First-principles data

| crystal | space group | case | functional | remark | result | measured |
|---|---|---|---|---|---|---|
| USnS$_{4}$ | No. 12 | - | r²SCAN+rVV10 | - | E above hull 216 meV atom⁻¹; cohesive energy per atom 4.57 eV atom⁻¹; mass density 5.16 g/cm^3; formation energy per atom including spin-orbit coupling -0.968 eV atom⁻¹ | - |
| tetragonal SnO | - | Cu diffusing interstitially, 1+ charge state | HSE06 | - | migration barrier in the (0 0 1) plane 0.60 eV | - |
| TiNb$_{3}$Ga$_{4}$ | No. 25 | +1% biaxial strain in the (001) plane | PET-MAD-S 1.6 (machine-learned potential) | - | volume per atom 17 A^3/atom | - |
| Sc$_{4}$Zr$_{3}$TaN$_{8}$ | No. 166 | - | r²SCAN | - | reflectance (λ = 450 nm) 9 %; reflectance (λ = 550 nm) 77 %; reflectance (λ = 633 nm) 86 %; reflectance (λ = 650 nm) 86 % | - |
| K2AgH3 | Cmce | - | r²SCAN | - | m$_{e}$* 1.00 m0 | - |
| MoRh2Pt4 | C2/m | - | r²SCAN | - | ρλ product along the least favorable axis 12.8 ×10⁻¹⁶ Ω m² | - |
| Zn0.0625Cd0.9375S/In0.9375Ga0.0625P on InP(110) | - | - | HSE06 + spin-orbit coupling | this method failed a lab check: barrier for electrons | conduction band offset ΔE$_{c}$ (positive if lower in Zn$_{0.0625}$Cd$_{0.9375}$S) 0.179 eV | - |
| Al2Te5 | C2/m | - | r²SCAN+rVV10 | - | Δa/a$_{0}$ in percent at a ΔV/V$_{0}$ of 1% 0.54; Δb/b (%) per 1% ΔV/V 0.10; relative change in cell parameter c (%) for a relative volume change of 1% 0.51 | - |
| NaIF$_{6}$ | No. 148 | - | r²SCAN | - | avg. Bader charge (Na) 0.92 e; avg. Bader charge (I) 3.13 e; avg. Bader charge (F) -0.68 e | - |
| montroydite (HgO) | - | -0.8% biaxial strain in the (010) plane | HSE06+D3 | - | volume per atom 17 A^3/atom | unstrained HgO (Pnma): volume 16.07 Å³/atom (diffraction) |
| SrRuO5 | P4/nmm | - | r²SCAN | - | total magnetic moment per atom 0.0 μB/atom | - |
| RhNi$_{3}$ | - | (100) film, about 8 Å thick ({0001} on the underlying hexagonal axes), with Fe for the outermost Ni | PBEsol+DMFT | - | maximum PM-phase persistent d-shell moment 2.530 Bohr magnetons; maximum instantaneous local moment of a d shell 2.781 Bohr magnetons | - |